First-principles data

r2SCAN meta-GGA gives Ba3Bi4Sn3 (#6) a volume of 38.5 Å³/atom. r2SCAN meta-GGA gives Nb2PtTa2 (#8) (+1.2% axial strain in the [010] direction) a volume of 17.4 Å³/atom. r2SCAN meta-GGA gives SnP (I4mm) a volume of 22.4 Å³/atom. HSE06 hybrid DFT predicts that AuGaHg2S4 (#121) has a volume of 23.5 Å³/atom. DFT (PBEsol) predicts that CoFe3Ni4Pt4 (#25) has a volume of 12.4 Å³/atom. EAM (force field) predicts that Mo6Pt7 (#166) has a volume of 15.8 Å³/atom. r2SCAN+rVV10 predicts that AsNb2Se (#187) has a volume of 17.6 Å³/atom. r2SCAN meta-GGA gives Zr5Pt4Au (P4/mmm) a volume of 18.3 Å³/atom. When Ag3AsS4 (Pmn21) is measured, the volume is 22.33 Å³/atom (diffraction). r2SCAN+D4 gives silver thioarsenate (Ag3AsS4) (#31) a volume of 21.9 Å³/atom. r2SCAN+U predicts that F6K2NiPb (#59) has a volume of 16.8 Å³/atom. r2SCAN meta-GGA predicts that Mg7Pd2In2 (Immm) has a volume of 20.1 Å³/atom. MS-B86bl predicts that CaO2Sr (#123) has a volume of 16.2 Å³/atom. As measured, GeSU (P4/nmm) has a volume of 20.11 Å³/atom (diffraction). HSE06 hybrid DFT gives GeSU (#139) a volume of 20.5 Å³/atom. r2SCAN meta-GGA gives GaIr16Si15 (#8) a volume of 14.1 Å³/atom. r2SCAN meta-GGA gives FeGaIrO6Sc (#157) a volume of 10.9 Å³/atom. DFT (PBEsol) predicts that Sn4PbS2Se3 (Imm2) (at 2 GPa) has a volume of 24.8 Å³/atom. r2SCAN+rVV10 predicts that Hf3P2S3 (#12) has a volume of 20.0 Å³/atom. DFT-LDA gives HfS6SnZr (#146) (external pressure of 1 GPa) a volume of 20.8 Å³/atom. GFN1-xTB (tight binding) predicts that Al5Ga3P6Sb2 (#8) has a volume of 22.6 Å³/atom. PET-OMat-S+D3(BJ) (machine-learned potential) predicts that F6NO2V (#65) (external pressure of 3 GPa) has a volume of 11.8 Å³/atom. DFT (PBEsol) gives V4CrMo5 (Amm2) a volume of 13.9 Å³/atom. r2SCAN meta-GGA predicts that Al8AuRh2 (#12) has a volume of 15.4 Å³/atom. r2SCAN meta-GGA predicts that Ba2HIO6 (#8) has a volume of 14.8 Å³/atom. r2SCAN meta-GGA gives Nb2Ta (#65) a volume of 18.0 Å³/atom.